Crystal	Space group	Case	Theory	Remark	Result	observed
brannerite-type CdV2O6	-	-	r2SCAN meta-GGA	-	electrons per atom (filled shells, Cd 4d) 9.9; band centre from the valence band top (filled shells, Cd 4d) -6.29 eV; electrons per atom (filled shells, V 3d) 2.9; band centre from the valence band top (filled shells, V 3d) -3.42 eV; electrons per atom (filled shells, O 2p) 4.8; band centre from the valence band top (filled shells, O 2p) -2.51 eV	-
chalcopyrite-ordered GaSb0.5As0.5	-	substitutional O impurity at the As site, at the allowed chemical potentials that minimize its formation energy	r2SCAN+rVV10 with HSE06 band edges	-	formation energy with Fermi level at valence band top (charge +1) 2.06 eV; formation energy with Fermi level at valence band top (charge 0) 2.52 eV; formation energy with Fermi level at valence band top (charge -1) 2.71 eV; formation energy with Fermi level at valence band top (charge -2) 4.08 eV; formation energy with Fermi level at valence band top (charge -3) 5.58 eV	-
Rb2HfBr4Cl2	C2/m	-	r2SCAN+rVV10	-	electrons per atom (filled shells, Rb 4p) 6.0; band centre from the valence band top (filled shells, Rb 4p) -9.21 eV; electrons per atom (filled shells, Hf 5d) 2.5; electrons per atom (filled shells, Br 4p) 5.5; band centre from the valence band top (filled shells, Br 4p) -1.39 eV; electrons per atom (filled shells, Cl 3p) 5.5	-
Ti4MoCo5	P4/mmm	-	r2SCAN meta-GGA	-	reflectance (450 nm) 55 %; reflectance (550 nm) 50 %; reflectance (633 nm) 51 %; reflectance (650 nm) 51 %	-
K2PdH4	I4/mmm	-	r2SCAN meta-GGA	-	energy above hull 0.0 meV/atom; cohesive energy 2.52 eV/atom; density 2.42 g/cm³	-
BiO(NO3)	Aem2	-	r2SCAN meta-GGA	-	electronic permittivity by r2SCAN 3.98	-
TlPuVCl6	P-31c	-	r2SCAN+U+rVV10	-	net moment 0.00 μB/atom	-
rock-salt CaS	Fm-3m	-	r2SCAN meta-GGA	-	band gap at 300 K in r2SCAN 2.64 eV	band gap = 4.4 eV (indirect)
rock salt SnAs	-	(111) facet, outermost layer As, subsurface Sn and, on the other side, outermost layer Sn, subsurface As	r2SCAN meta-GGA	-	mean surface energy 0.30 J/m²; mean tensile surface stress averaged over directions 0.0 N/m	-
K2VAs2	Ibam	at T = 600 K	r2SCAN+rVV10	-	lattice thermal conductivity (a) 0.62 W/(m K); lattice thermal conductivity (b) 0.53 W/(m K); lattice thermal conductivity (c) 2.1 W/(m K)	-
Ni7RuSi12	C222	-	r2SCAN meta-GGA	-	mean distance from Ni to its 6 nearest neighbours 2.388 Å	-
Sr2AgTcO6	P21/c	-	r2SCAN + spin-orbit coupling	-	r2SCAN gap with the coupling 0.61 eV	-
BaVSe3	Cmc21	-	r2SCAN+rVV10	-	volume 25.0 Å³/atom	BaVSe3 (P63/mmc): volume = 24.87 Å³/atom (diffraction)
TiNbRh2	P4/mmm	-	r2SCAN meta-GGA	-	states at the Fermi level 0.40 per eV per atom	-
Sn4S7O	P1	-	r2SCAN meta-GGA	-	transverse speed of sound in a polycrystal 1.655 km/s; elastic Debye temperature 180.7 K	-
Na2Ca3Br8	C2/m	-	r2SCAN+rVV10	-	vibrational free energy (50 K) 21 meV/atom; vibrational free energy (100 K) 13 meV/atom; vibrational free energy (200 K) -15 meV/atom; vibrational free energy (298 K) -54 meV/atom; vibrational free energy (600 K) -220 meV/atom; vibrational free energy (1000 K) -500 meV/atom	-
KAu(SO4)2	C2/c	-	r2SCAN meta-GGA	-	electrons per atom (filled shells, K 3p) 6.0; band centre from the valence band top (filled shells, K 3p) -10.74 eV; electrons per atom (filled shells, Au 5d) 8.9; band centre from the valence band top (filled shells, Au 5d) -3.54 eV; electrons per atom (filled shells, S 3p) 1.3; band centre from the valence band top (filled shells, S 3p) -6.24 eV	-
CdZn4S5	P3m1	In on Cd's site, site 1a at 0 0 0, in the growth that favours it most	r2SCAN with HSE06 band edges	further charges may be stable	formation energy with Fermi level at valence band top (charge +1) -1.56 eV; formation energy with Fermi level at valence band top (charge -1) 3.52 eV	-
Pm-3m Pd3Sn(100) on Pm-3m KZnF3(100)	-	-	r2SCAN+rVV10	-	shortest distance across 2.40 Å; interface dipole -0.493 eV	-
Pb2ZrO2Se2	I4/mmm	-	HSE06 hybrid DFT	-	elastic constant C33 102.2 GPa; elastic constant C44 29.79 GPa; Poisson's ratio (Hill average) 0.257; longitudinal speed of sound in a polycrystal 4.306 km/s; transverse speed of sound in a polycrystal 2.462 km/s; elastic Debye temperature 298.0 K	-
hexagonal V2N	-	-	r2SCAN meta-GGA	-	superconducting gap 0.17 meV; gap spread 72 %; London penetration depth 67 nm; coherence length 250 nm; Sommerfeld coefficient with phonon enhancement 5.4 mJ/(K² mol of formula units); states of both spins at Fermi level 0.53 per eV per atom	-
CoIrAl2	P4/mmm	-	r2SCAN meta-GGA	-	interband ε2 (3 eV) 12; interband ε2 (5 eV) 6.0	-
Rb2ZnHgF6	Fm-3m	-	DFT-LDA	-	volume 15.3 Å³/atom	-
Rh(100) (Fm-3m)/CoS2(100) (Pa-3)	-	-	r2SCAN+rVV10	-	work of separation 2.60 J/m²; shortest distance across 2.24 Å; contact potential 0.39 eV	-